Compound & Space group & Case & Functional & Remark & Result & measured \\
\hline
C & Fd-3m & Si on C's site next to Sn on C's site & r2SCAN & Si_C–Sn_C(-2) may not be converged & metastable transition level above valence band (-1/-2) 3.80 eV & - \\
Zr₂O & P-31m & - & r2SCAN & - & elastic constant (C11) 290 GPa; elastic constant (C12) 117 GPa; elastic constant (C13) 102 GPa; elastic constant (C33) 307 GPa; elastic constant (C44) 106 GPa; elastic constant (C15) -21.3 GPa & - \\
Cr3Au5 & Cmmm & - & r2SCAN+rVV10 & - & shear modulus 48 GPa; Young's modulus 131 GPa & - \\
Ag₂O₃(110)/InSe(0001) (P6₃/mmc) interface & - & - & r2SCAN+rVV10 with HSE06 band edges & - & valence offset (film less substrate) -0.38 eV; conduction offset (film less substrate) 0.20 eV & - \\
Sm₄O₄Se₃ & Amm2 & - & r2SCAN & - & volume 19 Å³ per atom & volume = 19.02 Å³/atom (293 K, diffraction) \\
TaNbP₄ & P-1 & - & MACE-MPA-0 (machine-learned potential) & - & shear modulus (Hill average) 76.74 GPa; Young's modulus (Hill average) 198.1 GPa; highest zone-centre vibration of the computed cell 366.2 cm⁻¹; energy of mixing from NbP2 and TaP2 in the C2/m structure -7.425 meV/atom; Poisson's ratio (Hill average) 0.291; longitudinal speed of sound in a polycrystal 6.136 km/s & - \\
NiFeV₄O₁₂ & C2 & - & r2SCAN+U & - & energy above hull 16 meV/atom; density 3.52 g/cm³ & - \\
Ag₂In₂Te₃S & C2 & - & r2SCAN+rVV10 & - & mean on site force constant (Ag) 49 N/m; mean on site force constant (In) 122 N/m; mean on site force constant (Te) 110 N/m; mean on site force constant (S) 120 N/m & - \\
LaRu₂SiAs & I4mm & biaxially strained by +0.5% in the (001) plane & HSE06 & without LO-TO splitting & top optical phonon 371 cm⁻¹ & - \\
SrCrU₂N₅ & Immm & - & r2SCAN & - & net moment 0.0 μB per atom & - \\
Ti₂VB₄ & Immm & - & r2SCAN & - & interband ε2 (3 eV) 16; interband ε2 (5 eV) 9.3 & - \\
Ca₄GeN₄ & P2₁/c & vacant germanium site & r2SCAN with HSE06 band edges & - & transition level above valence band (-1/-2) 2.27 eV; transition level below conduction band (-1/-2) 0.18 eV & - \\